Computed values

With r²SCAN, we obtain for 4H-SiC in P63mc a mean coefficient of linear thermal expansion at 100 K of 0.2 ppm/°C, a mean coefficient of linear thermal expansion at 200 K of 1.2 ppm/°C, a mean coefficient of linear thermal expansion at 300 K of 2.5 ppm/°C, a mean coefficient of linear thermal expansion at 400 K of 3.4 ppm/°C, a mean coefficient of linear thermal expansion at 500 K of 4.0 ppm/°C and a mean coefficient of linear thermal expansion at 700 K of 4.6 ppm/°C. Experiment gives it a linear thermal expansion coefficient of 4.47 10⁻⁶/K (4H).
With r²SCAN, we obtain for wolframite-type WZnO4 a mean coefficient of linear thermal expansion at 100 K of 5.0 ppm/°C, a mean coefficient of linear thermal expansion at 200 K of 7.5 ppm/°C, a mean coefficient of linear thermal expansion at 300 K of 8.7 ppm/°C, a mean coefficient of linear thermal expansion at 400 K of 9.4 ppm/°C, a mean coefficient of linear thermal expansion at 500 K of 9.7 ppm/°C and a mean coefficient of linear thermal expansion at 700 K of 10.1 ppm/°C. In experiments on it, the linear thermal expansion coefficient is 8 10⁻⁶/K (powder, along a, 300 K, synchrotron and neutron diffraction).
With r²SCAN, we obtain for orthorhombic Mo2C a mean coefficient of linear thermal expansion at 100 K of 2.6 ppm/°C, a mean coefficient of linear thermal expansion at 200 K of 4.3 ppm/°C, a mean coefficient of linear thermal expansion at 300 K of 5.2 ppm/°C, a mean coefficient of linear thermal expansion at 400 K of 5.7 ppm/°C, a mean coefficient of linear thermal expansion at 500 K of 6.0 ppm/°C and a mean coefficient of linear thermal expansion at 700 K of 6.3 ppm/°C. Experiment gives it a linear thermal expansion coefficient of 8 10⁻⁶/K (orthorhombic).
With r²SCAN, we obtain for antiperovskite Mn4N in Pm-3m a mean coefficient of linear thermal expansion at 1000 K of 9.3 ppm/°C and a mean coefficient of linear thermal expansion at 1300 K of 9.4 ppm/°C.
Calculations on SnTa3 in Pm-3n with r²SCAN yield a mean coefficient of linear thermal expansion at 100 K of 5.7 ppm/°C, a mean coefficient of linear thermal expansion at 200 K of 6.8 ppm/°C, a mean coefficient of linear thermal expansion at 300 K of 7.1 ppm/°C, a mean coefficient of linear thermal expansion at 400 K of 7.2 ppm/°C, a mean coefficient of linear thermal expansion at 500 K of 7.3 ppm/°C and a mean coefficient of linear thermal expansion at 700 K of 7.3 ppm/°C.
With r²SCAN, we obtain for B2 AlCo a mean coefficient of linear thermal expansion at 1000 K of 11.1 ppm/°C and a mean coefficient of linear thermal expansion at 1300 K of 11.2 ppm/°C.